In2(CN2)3 in R-3c, Zn on In's site, in equilibrium with the phases into which the crystal would decompose
functional: r2SCAN with HSE06 band edges
remark: further charges may be stable
defect formation energy with E_F halfway between the VBM and CBM: 1.44 eV

ZrPt7 in Fm-3m
functional: r²SCAN
average volume per atom: 16 Å³ per atom

TmMo6S8 in R-3, S 2p3/2 core level
functional: HSE
binding energy below the Fermi energy: 161.12 eV

Ca3Ga2N4 in C2/c, Li on Ca's site, site 4e at 0 0.1 0.25
functional: r2SCAN with HSE06 band edges
acceptor ionization energy (0/1-): 0.03 eV
E_c − ε(0/1-): 3.15 eV

Sr2TeSe5 in P21212
functional: r2SCAN+rVV10
E_hull: 0.0 meV atom⁻¹
atomisation energy per atom: 3.71 eV per atom
density: 5.35 g/cm^3
formation energy E_f calculated with spin–orbit coupling (SOC): -1.214 eV per atom

Ti6Ge in P-6m2
functional: r²SCAN
largest local moment: 0.61 Bohr magnetons
magnetic polarization J: 0.00 T
abs(P(E_F)): 0.00 %

NiGa–AlAs(110) interface
functional: r2SCAN with HSE06 band edges
remark: this method failed a lab check: a barrier's change between two contacts on one III–V crystal; this method failed a lab check: a barrier's change between two nitrides or other such compounds on Si or Ge
n-SBH: 0.720 eV
p-SBH: 1.27 eV

CePu4Co3 in P4/mbm
functional: r²SCAN
real permittivity ε′ at 633 nm: -1.8
imaginary relative permittivity (2nk) at 633 nm: 32

NiCo5Se8 in F-43m
functional: r²SCAN
remark: metallic, and in good metals electrons carry most of the heat
B/G: 2.08
longitudinal sound velocity: 4.68 km s⁻¹
transverse elastic wave velocity v_t: 2.53 km s⁻¹
mean acoustic wave velocity: 2.83 km s⁻¹
T_D: 325 K
κ_ph,min: 0.81 W/mK

C14H18O10S2 in P-1
functional: r2SCAN+rVV10
elastic modulus c11: 24.0 GPa
elastic modulus c12: 11.9 GPa
elastic modulus c13: 11.2 GPa
elastic modulus c22: 21.6 GPa
elastic modulus c23: 10.4 GPa
elastic modulus c33: 26.4 GPa

CsSrBr3 in R3c, (11-20) surface, 16.7 Å thick film
functional: HSE
VBM depth below vacuum: 7.4 eV

SnPt2Se6 in P-3m1, (0001) biaxial strain, ε = +1%
functional: r2SCAN+D3(BJ)
strain perpendicular to the (0001) plane: -1.717 %

Tl2Dy2NpS6 in C2/m
functional: HSE
remark: 4f levels left out
theoretical band gap E_g: 2.2 eV

Ca2Pt2Ga in Immm, in the unit cell of Ca2Pt2Sn
functional: GGA-PBEsol
lowest zone-centre optic mode frequency (negative when imaginary): 68.52 cm-1
dimensionless electron–phonon coupling λ_el-ph: 0.330
electron MFP at 300 K: 9.052 nm

Al2Pt in Cmc21
functional: GGA-PBEsol
average volume per atom: 16 Å³ per atom
experimental value: Al2Pt (Fm-3m): volume = 17.20 Å³/atom (diffraction)

NiSi in C2/c
functional: r²SCAN
density: 6.467 g/cm^3
average distance from each atom to its closest neighbor: 2.338 angstrom
lattice constant a: 4.674 angstrom
b-axis length: 10.49 angstrom
length of lattice vector c: 4.167 angstrom
cell angle beta (conventional cell): 119.2 °
experimental value: NiSi (B31 (MnP type), Pnma): density = 5.86 g/cm³

ZnMoTeO6 in P21212, O vacancy defect, 4c site (0.15, 0.28, 0.57)
functional: DD-RSH-CAM
ε(2+/1+) − E_v: 3.21 eV
E_c − ε(2+/1+): 1.81 eV

Nb4Rh5In in P4/mmm
functional: r²SCAN
ρλ along the worst axis: 10.9 ×10⁻¹⁶ Ω m²

MgPaI6 in C2/m
functional: r2SCAN+rVV10
average Bader charge of Mg: 1.68 e
average Bader charge of Pa: 2.11 e
average Bader charge of I: -0.63 e

Hf5Pt3 in P-4m2, +1% uniaxial strain parallel to [001]
functional: r²SCAN
strain averaged over the two transverse directions: -0.267 %

Fe8O9(OH)6 in C2
functional: HSE06+D3
theoretical band gap E_g: 3.4 eV

CsBr2 in I4/mmm, (110) surface, 13.8 Å thick film
functional: LDA
remark: doubtful: it includes the strain energy of another functional's geometry
surface energy: 0.1 J m-2

Ca3Ni7C2 in R-3m
functional: r²SCAN
450 nm reflectance: 43 %
550 nm reflectance: 49 %
633 nm reflectance: 52 %
650 nm reflectance: 53 %

Ca4PbBiF in Cmcm
functional: r2SCAN+rVV10
theoretical direct gap E_g^dir: 0.72 eV
theoretical SOC-corrected band gap: 0.31 eV